Computed values

| compound | symmetry | case | theory | result | experiment |
|---|---|---|---|---|---|
| rock-salt InN | Fm-3m, #225 | - | PBEsol | ν (Hill average) 0.255; polycrystalline longitudinal elastic wave velocity v_l 6.117 km/s; transverse wave speed c_T in a polycrystalline solid 3.506 km/s; θ_D from the mean sound velocity 498.8 K | InN (P63mc): Debye temperature = 660 K (calorimetric, fit over narrow temperature range, heat capacity Debye fit) |
| Ir2ZnZr | Fm-3m, #225 | - | PBEsol | ν (Hill average) 0.335; polycrystalline longitudinal elastic wave velocity v_l 4.813 km/s; transverse wave speed c_T in a polycrystalline solid 2.397 km/s; θ_D from the mean sound velocity 321.8 K | - |
| cubic F2Pb | - | - | PBEsol | ν (Hill average) 0.359; polycrystalline longitudinal elastic wave velocity v_l 3.710 km/s; transverse wave speed c_T in a polycrystalline solid 1.741 km/s; θ_D from the mean sound velocity 226.7 K | Poisson's ratio = 0.333 (fluorite, single crystal, 300 K, Hill average of single-crystal constants, ultrasonic pulse), longitudinal speed of sound = 3.407 km/s (fluorite, single crystal, 298 K, Hill average of single-crystal constants, resonance), transverse speed of sound = 1.72 km/s (fluorite, polycrystal), Debye temperature = 225 K (cubic, single crystal) |
| CsI | Fm-3m, #225 | - | PBEsol | ν (Hill average) 0.307; polycrystalline longitudinal elastic wave velocity v_l 2.030 km/s; transverse wave speed c_T in a polycrystalline solid 1.071 km/s; θ_D from the mean sound velocity 93.22 K | CsI (CsCl type, Pm-3m): Poisson's ratio = 0.254 (295 K, Hill average of measured single-crystal constants, ultrasonic pulse), longitudinal speed of sound = 2.225 km/s (286 K, Hill average from single-crystal constants, ultrasonic pulse), transverse speed of sound = 1.276 km/s (286 K, Hill average of single-crystal elastic constants, ultrasonic pulse); CsI (Pm-3m): Debye temperature = 102 K (from measurements near half the Debye temperature) |
| AgMgSb | F-43m, #216 | - | PBEsol | ν (Hill average) 0.368; polycrystalline longitudinal elastic wave velocity v_l 3.876 km/s; transverse wave speed c_T in a polycrystalline solid 1.774 km/s; θ_D from the mean sound velocity 210.6 K | AgMgSb (I-4c2): transverse speed of sound = 1.715 km/s; AgMgSb (phase not stated): longitudinal speed of sound = 3708 m/s (polycrystal) |
| antifluorite Rb2S | Fm-3m | at 4 GPa | PBEsol | ν (Hill average) 0.398; polycrystalline longitudinal elastic wave velocity v_l 3.542 km/s; transverse wave speed c_T in a polycrystalline solid 1.458 km/s; θ_D from the mean sound velocity 154.6 K | - |
| CsCl-type ClRb | - | - | PBEsol | ν (Hill average) 0.259; polycrystalline longitudinal elastic wave velocity v_l 3.248 km/s; transverse wave speed c_T in a polycrystalline solid 1.853 km/s; θ_D from the mean sound velocity 198.7 K | ClRb (Fm-3m): longitudinal speed of sound = 3.08 km/s (at 298 K), transverse speed of sound = 1.65 km/s (298 K), Debye temperature = 165 K (calorimetric, low-temperature limit); ClRb (rock salt, Fm-3m): Poisson's ratio = 0.296 (300 K, Hill average of single-crystal elastic constants, resonance) |
| rock-salt BaS | - | - | PBEsol | ν (Hill average) 0.261; polycrystalline longitudinal elastic wave velocity v_l 4.308 km/s; transverse wave speed c_T in a polycrystalline solid 2.451 km/s; θ_D from the mean sound velocity 255.8 K | - |
| AlSb | F-43m, #216 | +5.4% shear, axes [001] and [110] | PBEsol | ν (Hill average) 0.269; polycrystalline longitudinal elastic wave velocity v_l 4.662 km/s; transverse wave speed c_T in a polycrystalline solid 2.620 km/s; θ_D from the mean sound velocity 282.1 K | unstrained AlSb (F-43m): Poisson's ratio = 0.26 (polycrystal, 298 K), longitudinal speed of sound = 4.91 km/s, transverse speed of sound = 2.84 km/s; unstrained AlSb (zincblende, F-43m): Debye temperature = 295.4 K (from elastic constants, referred to 0 K) |
| rock-salt LiBr | Fm-3m | - | PBEsol | ν (Hill average) 0.230; polycrystalline longitudinal elastic wave velocity v_l 3.869 km/s; transverse wave speed c_T in a polycrystalline solid 2.293 km/s; θ_D from the mean sound velocity 279.5 K | Poisson's ratio = 0.267 (single crystal, 300 K), longitudinal speed of sound = 3.621 km/s (isotropic speed), transverse speed of sound = 2.083 km/s (rock salt, 295 K, Hill average of single-crystal elastic constants, ultrasonic pulse), Debye temperature = 267 K (NaCl type, 298 K, diffraction, X-ray Debye-Waller factors) |
| MgCu2-type V2Zr | - | - | PBEsol | ν (Hill average) 0.456; polycrystalline longitudinal elastic wave velocity v_l 5.033 km/s; transverse wave speed c_T in a polycrystalline solid 1.439 km/s; θ_D from the mean sound velocity 194.2 K | Debye temperature = 219 K (Laves phase, calorimetric) |
| cubic AlAs | - | (110)-plane biaxial strain: -1.6% | PBEsol | ν (Hill average) 0.281; polycrystalline longitudinal elastic wave velocity v_l 5.914 km/s; transverse wave speed c_T in a polycrystalline solid 3.261 km/s; θ_D from the mean sound velocity 384.1 K | unstrained AlAs (F-43m): longitudinal speed of sound = 5.7 km/s (approximate, derived from GaAs/AlAs superlattice line frequencies with elastic model, along growth axis, Raman folded acoustic phonons); unstrained AlAs (sphalerite, F-43m): Debye temperature = 400 K; unstrained AlAs (zincblende, F-43m): Poisson's ratio = 0.26 |
| B1 FNa | - | under an applied pressure of 6 GPa | LDA | ν (Hill average) 0.289; polycrystalline longitudinal elastic wave velocity v_l 6.712 km/s; transverse wave speed c_T in a polycrystalline solid 3.659 km/s; θ_D from the mean sound velocity 551.9 K | FNa (Fm-3m) at ambient pressure: Poisson's ratio = 0.233 (298 K, adiabatic, Hill average of single-crystal elastic constants, ultrasonic), longitudinal speed of sound = 5.666 km/s (isotropic speed), Debye temperature = 492 K (from elastic constants at 4.2 K); FNa (NaCl structure, Fm-3m) at ambient pressure: transverse speed of sound = 3.323 km/s (polycrystal, derived from elastic constants and density, VRH average) |
| NaCl-type SeSr | - | +0.75% uniaxial deformation along [001] | PBEsol | ν (Hill average) 0.233; polycrystalline longitudinal elastic wave velocity v_l 4.234 km/s; transverse wave speed c_T in a polycrystalline solid 2.500 km/s; θ_D from the mean sound velocity 265.7 K | - |
| antifluorite Na2S | Fm-3m | at 6 GPa | PBEsol | ν (Hill average) 0.331; polycrystalline longitudinal elastic wave velocity v_l 6.093 km/s; transverse wave speed c_T in a polycrystalline solid 3.060 km/s; θ_D from the mean sound velocity 377.4 K | - |
| NaCl-type LaS | - | - | PBEsol | ν (Hill average) 0.289; polycrystalline longitudinal elastic wave velocity v_l 5.077 km/s; transverse wave speed c_T in a polycrystalline solid 2.764 km/s; θ_D from the mean sound velocity 316.4 K | Debye temperature = 276 K (NaCl type, calorimetric, from specific heat at helium temperatures) |
| B2 AgLi | - | - | PBEsol | ν (Hill average) 0.365 | - |
| LiMgN | F-43m | - | LDA | ν (Hill average) 0.178; polycrystalline longitudinal elastic wave velocity v_l 9.658 km/s; transverse wave speed c_T in a polycrystalline solid 6.043 km/s; θ_D from the mean sound velocity 924.1 K | - |
| CCdTi3 | Pm-3m, #221 | - | LDA | ν (Hill average) 0.229; polycrystalline longitudinal elastic wave velocity v_l 7.189 km/s; transverse wave speed c_T in a polycrystalline solid 4.262 km/s; θ_D from the mean sound velocity 579.2 K | - |
| CuZn | R-3m, #166 | - | PET-OMAD-S (machine-learned potential) | ν (Hill average) 0.383 | CuZn (Pm-3m): Poisson's ratio = 0.356 (298 K, adiabatic, Hill average of single-crystal elastic constants, ultrasonic) |
| HLi | Fm-3m, #225 | - | PBEsol | ν (Hill average) 0.068; polycrystalline longitudinal elastic wave velocity v_l 10.82 km/s; transverse wave speed c_T in a polycrystalline solid 7.367 km/s; θ_D from the mean sound velocity 1204 K | Poisson's ratio = 0.106 (isotropic average of measured elastic constants), longitudinal speed of sound = 10.15 km/s (polycrystal, 298 K, 7Li isotope, Voigt average of single-crystal constants, ultrasound), transverse speed of sound = 6.75 km/s (polycrystal, 298 K, 7Li isotope, ultrasound), Debye temperature = 1190 K (calorimetric, 7Li isotope, low-temperature value) |
| NaH | Fm-3m | at 3 GPa | PBEsol | ν (Hill average) 0.209; polycrystalline longitudinal elastic wave velocity v_l 6.555 km/s; transverse wave speed c_T in a polycrystalline solid 3.975 km/s; θ_D from the mean sound velocity 564.8 K | - |